| Compound | Symmetry | Theory | Remark | Heat of formation [eV atom⁻¹] | measured |
|---|---|---|---|---|---|
| RbHClF | Ima2 | r2SCAN meta-GGA | - | -1.95 | - |
| tetragonal Zn4SSePoTe | I-4 | DFT (PBEsol) | - | -0.45 | - |
| orthorhombic PtAsS | Pmn21 | DFT-LDA | - | -0.47 | - |
| Ca4Ru4B3C | I4mm | DFT-LDA | doubtful: it includes the strain energy of another functional's geometry | -0.22 | - |
| AgCoInF6 | P-31c | r²SCAN+U | - | -2.27 | - |
| tetragonal NiSn2 | I4/mcm | BEEF-vdW | doubtful: it includes the strain energy of another functional's geometry | -0.10 | - |
| SrAg4Sn | F-43m | HSE06 hybrid DFT | doubtful: it includes the strain energy of another functional's geometry | -0.23 | - |
| orthorhombic V3WIr4 | Cmmm | r2SCAN meta-GGA | - | -0.49 | - |
| monoclinic Ta12MoO33 | C2 | r2SCAN meta-GGA | - | -3.02 | - |
| L21 ScCo2Sn | - | DFT-LDA | - | -0.50 | - |
| cubic MnTe (manganese(II) telluride) | Fm-3m | PET-OMat-S (machine-learned potential) | not the ground state | -0.08 | MnTe (P63/mmc): formation enthalpy -111.3 kJ/mol (powder, 298 K, calorimetry) |
| trigonal PbYAgF6 | P-31c | r2SCAN meta-GGA | - | -3.00 | - |